Ta₂TeS₂ (P2₁/m) / r²SCAN / volume 20.8 Å³ per atom
MgZr₂Pd₃ (P4/mmm) / r²SCAN (remark: metallic, and in good metals electrons carry most of the heat) / ratio of bulk modulus to shear modulus 4.55 / longitudinal speed of sound 4.30 km s⁻¹ / shear wave velocity 1.77 km s⁻¹ / average sound velocity 2.00 km s⁻¹ / θ_Debye 229 K / theoretical minimum κL 0.64 W/m·K
BaCrTeO₆ (C2) / r2SCAN+U / largest site-resolved magnetic moment 1.69 μB / μ0M 0.00 T / energy of the lowest non-ferromagnetic order relative to the ferromagnetic state -2 meV per magnetic atom
hexagonal Si₃N₄(101̄0) with a GdFeO3-type SrRuO₃(100) overlayer / r2SCAN+rVV10 with HSE06 band edges (remark: this method failed a lab check: a barrier's change between two metals on one substrate) / n-type SBH 4.38 eV / p-type SBH 1.41 eV
Y0.5Lu1.5O3 (Ia-3), random alloy / HSE06 / calculated energy band gap 5.41 eV
SmTbGeCl₂ (P3m1) / r2SCAN+rVV10 / m*_DOS (electrons) 0.95 mₑ / 300 K effective density of conduction-band states NC 2.3e+19 cm⁻³ / gap to the next-higher conduction band 2.42 eV / mh* 0.99 mₑ / effective hole mass for density of states calculations 2.3 mₑ / 300 K effective density of valence-band states NV 8.8e+19 cm⁻³
Mg3Ni2Pd4Sb3 (Imm2) / r²SCAN / heat of formation -0.44 eV atom⁻¹
C₁₃H₁₃BrN₂O₃ (P1̄) / r2SCAN+rVV10 / nitrogen 2p occupation number per atom 3.4 / centroid of the occupied N 2p PDOS (E_VBM = 0) -4.56 eV / bromine 4p occupation number per atom 5.0 / centroid of the occupied Br 4p PDOS (E_VBM = 0) -2.13 eV
Cs2Pm2PaSe6 (C2/m) / r2SCAN+rVV10 / separation of the two highest valence bands in the VBM spin channel 1.80 eV / energy separation between the spin-up and spin-down valence-band maxima 1.77 eV
K7TaAs4 (Pmn21) / r2SCAN+rVV10 (remark: without LO-TO splitting) / highest phonon wavenumber at q = 0 (without LO–TO splitting) 244 cm-1
tetragonal SrHfO₃ (I4/mcm), hole transport / HSE06+SOC / largest ratio of power factor to scattering time at room temperature 34 ×10¹⁰ W/(m K² s) / largest ratio of power factor to scattering time at 600 K 60 ×10¹⁰ W/(m K² s) / largest ratio of power factor to scattering time at 900 K 74 ×10¹⁰ W/(m K² s)
TiCoRuSi (F-43m) / r²SCAN / calculated energy band gap 0.00 eV
Cr₂Pt₉In (P4/mmm) / r²SCAN / calculated energy band gap 0.00 eV
YAg₃Sc₂S₆ (C2/m) / r²SCAN / ratio of bulk modulus to shear modulus 2.26 / longitudinal speed of sound 4.00 km s⁻¹ / shear wave velocity 2.11 km s⁻¹ / average sound velocity 2.36 km s⁻¹ / θ_Debye 252 K / theoretical minimum κL 0.59 W/m·K
Gd5Y3O12 (I212121) / r²SCAN / volume 15.4 Å³ per atom
HgTe (F-43m) / LDA / bulk modulus 47 GPa; vs expt.: bulk modulus = 42.3 GPa